Calculated properties

NaNb3B8 (#69) by r²SCAN → volume 9.3 Å³/atom
Mn5ZrSi8O24 (P2) by r²SCAN+U+rVV10 → volume 11.4 Å³/atom
CuBrCl (Cmc21) by r²SCAN+D4 → volume 23.7 Å³/atom
MgWB4 (P6/mmm) by r²SCAN → volume 9.0 Å³/atom
Ni3InN (Pm-3m) by r²SCAN → volume 11.3 Å³/atom
Na3NiH5 (#63) by r²SCAN → volume 11.5 Å³/atom
Ba2Fe3O7 (#160) by r²SCAN+U → volume 18.7 Å³/atom
portlandite (Ca(OH)2) by r²SCAN+D3 → volume 10.5 Å³/atom [experiment: volume = 10.97 Å³/atom (298 K, diffraction)]